AuK₂SbBr₆ in P1 | r2SCAN+rVV10 | calculated least direct gap 2.84 eV | calculated band gap with spin-orbit coupling 2.52 eV
orthorhombic LaInO3 in Pnma, Mg on La's site | DD-RSH-CAM | transition level above valence band (+1/-1) 1.46 eV | transition level below conduction band (+1/-1) 3.82 eV
MoLa₂O₆ in I4̄2m | r²SCAN | energy above hull 84 meV/atom | cohesive energy 6.49 eV/atom | density 5.23 g/cm³
GaAu₂Mg₃ in P4/mmm | r²SCAN | nearest neighbours (Mg–Au) 2.81 Å | nearest neighbours (Mg–Ga) 2.91 Å
Mo₂Lu₅O₁₂ in C2, temperature: 300 | Boltzmann equation in r2SCAN+U (remark: without scattering by spins) | mean lattice thermal conductivity in r2SCAN+U at 300 K 4.38 W/(m K) | lattice thermal conductivity in its worst direction at 300 K by the Boltzmann equation in r2SCAN+U 3.57 W/(m K) | ratio of the best direction's lattice thermal conductivity to the worst's at 300 K by the Boltzmann equation in r2SCAN+U 1.40
Mn₀.₇₅Rh₀.₂₅Sn₂ in I4/mcm, random substitutional alloy | r²SCAN | mean sizes of spin moments in atomic spheres (Mn) 3.60 μB | mean sizes of spin moments in atomic spheres (Rh) 0.13 μB
AuPd₈Te₂ in C2/m | r²SCAN | interband ε2 (3 eV) 11 | interband ε2 (5 eV) 5.0
D022 Al₃Nb | r2SCAN, from the Fermi surface | mean plasma frequency 1.62 eV
Ag₃AsO₄ in P4̄3n, -2% (001) biaxial strain | HSE06 (remark: doubtful) | calculated smallest direct gap 1.247 eV; vs lab value: unstrained Ag3AsO4 (P-43n): band gap = 1.55 eV (powder, diffuse reflectance)
C₄H₆N₂Te₂Pb in Pmmn, 1 GPa | HSE06+D3 | calculated smallest direct gap 2.414 eV
Pt₂Te₃Se in C2/m | r2SCAN+rVV10 | width of hyperbolic range 0.00 eV | mean interband ε2 from 800 to 2500 nm 35
Ag2PdCr2O6 in C2/m | r2SCAN+U | electrons per atom (filled shells, O 2p) 5.0 | band centre from the valence band top (filled shells, O 2p) -3.87 eV